Zn3Cu6As4S12 (space group R3, rhombohedral) by r2SCAN => Pugh's ratio B/G 2.19, compressional wave velocity 5.03 km s⁻¹, S-wave velocity VS 2.68 km s⁻¹, mean acoustic wave velocity 2.99 km s⁻¹, Debye temperature 334 K, minimal lattice thermal conductivity (k_min) 0.81 W m-1 K-1
BiEuRa2O6 (space group C2/m, monoclinic) by r2SCAN => distance to the convex hull 0.0 meV atom⁻¹, cohesive energy 4.86 eV atom⁻¹, ρ 8.98 g/cc, energy of formation including the spin-orbit interaction -2.379 eV atom⁻¹
Al4W2Ca (space group I4/mmm, tetragonal) by r2SCAN => N(EF) with SOC 0.50 per eV per atom, cohesion energy calculated with SO coupling 4.71 eV atom⁻¹
LaCo6Sn4 (space group P-6m2) by r2SCAN => ρ 8.28 g/cc
rock salt MgSe, -3% [111] uniaxial strain, lateral dimensions fixed by r2SCAN => frequency of the lowest Γ-point optical mode (negative values denote imaginary frequencies) 200.1 cm^-1
Ru2Cl5I (space group Amm2, orthorhombic), substitutional Sn on the Ru site, 1 of 8 replaced by r2SCAN (remark: doubtful: it includes the strain energy of another functional's geometry) => substitution energy -0.95 eV
AgNiO4 (space group P-1, triclinic) by r2SCAN+U => electric field gradient Vzz at Ag -3.18 ×10²¹ V/m², η of the EFG at Ag 0.29, electric field gradient Vzz at Ni -1.70 ×10²¹ V/m², η of the EFG at Ni 0.27, magnitude of the Ni quadrupole coupling constant 6.65 MHz, Ni NQR frequency ν_NQR (highest line) 3.36 MHz
PuNiLaO6 (space group P-31c, trigonal) by r2SCAN+U => volume per atom 14.2 Å3/atom
AuCsSe3 (space group C2/c, monoclinic) by r2SCAN+rVV10 => distance to the convex hull 7 meV atom⁻¹, cohesive energy 3.10 eV atom⁻¹, ρ 6.07 g/cc, energy of formation including the spin-orbit interaction -0.557 eV atom⁻¹
Y2MgCu2 (space group Cmmm) by r2SCAN => C_abs/V of a small sphere in water (400–700 nm) 26 μm²/μm³, C_abs/V of a small sphere in water (700–1350 nm) 5.9 μm²/μm³
Al2ZnO4 spinel(1 1 1) surface (space group Fd-3m, cubic), top layer half a layer of Al, then Zn by r2SCAN => shift of the outer Al atoms toward the vacuum, relative to the slab midplane -0.33 angstrom
Ga3CuY3Ge2 (space group P-62m, hexagonal) by r2SCAN => elastic stiffness constant C11 124 GPa, elastic stiffness constant C12 64.7 GPa, elastic stiffness constant C13 54.9 GPa, elastic stiffness constant C33 170 GPa, elastic stiffness constant C44 65.3 GPa
PdScB4 (space group Pbam, orthorhombic) by r2SCAN => magnitude of the Pd quadrupole coupling constant 6.25 MHz, Pd NQR frequency ν_NQR (highest line) 1.81 MHz
K2SiAs2 (space group Ibam), electrons by HSE06 + spin-orbit coupling => Seebeck coefficient S at T = 600 K and doping concentration 1e+18 cm⁻³ -632 μV K⁻¹, Seebeck coefficient S at T = 600 K and doping concentration 1e+19 cm⁻³ -435 μV K⁻¹, Seebeck coefficient S at T = 600 K and doping concentration 1e+20 cm⁻³ -243 μV K⁻¹, Seebeck coefficient S at T = 600 K and doping concentration 1e+21 cm⁻³ -101 μV K⁻¹
Be2PoTe (space group Pna21), (120) surface by r2SCAN+rVV10 => surface energy γ 0.48 J/m2
V4W3TaGe4 (space group I4mm, tetragonal) by PBEsol => D(E) averaged from about 0.4 eV below to about 0.4 eV above EF 0.702 states/eV per atom, Γ-point frequency of the computational cell's topmost phonon branch 338.9 cm^-1
GaAl3BSb5 (space group R3m) by SevenNet-l3i5 (machine-learned potential) => bulk modulus K 56 GPa
Cd0.375Mg0.625GeAs2 (space group I-42d), random alloy by HSE06 => calculated bowing parameter b of the energy gap 0.05 eV
ZrPS (space group Immm, orthorhombic) by r2SCAN => bulk modulus K 120 GPa
Nb3Sr2NaO10 (space group P4/mmm, tetragonal) by r2SCAN => frequency of the lowest Γ-point optical mode (negative values denote imaginary frequencies) -115.5 cm^-1, one-third of the trace of the high-frequency dielectric tensor 4.113, zero-frequency electronic refractive index (directional average) 2.028, birefringence (ne − no) -0.195
MnO3Cl (space group Cmc21) by r2SCAN+rVV10 => distance to the convex hull 336 meV atom⁻¹, cohesive energy 3.63 eV atom⁻¹, ρ 2.80 g/cc
CrCuCaSe3 (space group P21/m, monoclinic) by r2SCAN => elastic stiffness constant C44 30.1 GPa, elastic stiffness constant C55 29.0 GPa, elastic stiffness constant C66 43.4 GPa, elastic stiffness constant C15 -6.5 GPa, elastic stiffness constant C25 -3.3 GPa, elastic stiffness constant C35 8.4 GPa
amorphous Co62Si14P24 (at.%) by r2SCAN (remark: a learned potential made the glass) => specific heat capacity in the harmonic approximation at 500 K 0.495 kJ/(kg K), specific heat capacity in the harmonic approximation at 600 K 0.503 kJ/(kg K)
La2CuGe3 (space group P-6m2) by r2SCAN => width of the hyperbolic frequency range 0.19 eV, interband ε2 averaged over 800–2500 nm 26
AsTe2 (space group P21, monoclinic) by r2SCAN+rVV10 => As 4s orbital occupancy per atom 1.9, mean energy of the filled arsenic 4s states measured from the valence band edge -10.62 eV, As 4p orbital occupancy per atom 3.1, mean energy of the filled arsenic 4p states measured from the valence band edge -3.62 eV, Te 5s orbital occupancy per atom 1.9, mean energy of the filled tellurium 5s states measured from the valence band edge -10.89 eV
C14H20CuF12N2O2 (space group P2/c) by r2SCAN+D3(BJ) => a-axis lattice constant 11.82 angstrom, unit cell dimension b 6.802 angstrom, c-axis length 13.99 angstrom, ρ 1.843 g/cc, mean distance to the closest neighbouring atom 1.201 angstrom, β (conventional cell) 120.1 degrees [experiment: a = 12.078 Å (single crystal, 295 K, single-crystal X-ray diffraction, on the paper's own axes)]
PuLi2Cs3Br8 (space group P-3m1, trigonal) by r2SCAN+U => μ0M 0.11 T
MnBiSr2S5 (space group Cmc21, orthorhombic), at 300 kelvin by r2SCAN => median group speed of heat-carrying modes in the direction of poorest heat conduction 1.5 km s⁻¹, median τ of heat-carrying phonons along the direction of lowest κ 7.7 ps
MgCsAs (space group C2/m, monoclinic) by PBEsol => volume per atom 34.2 Å3/atom
GaCrB2O6 (space group R-3, rhombohedral) by r2SCAN+U => magnetic moment per atom 0.30 μ_B/atom
Mn6SrO12 (space group C2/m, monoclinic) by r2SCAN+U => volume per atom 10.9 Å3/atom
W4Ti(1 1 0) surface (space group I4/m, tetragonal), 10.0 Å thick film by HSE06 => E_vac − EF 4.04 eV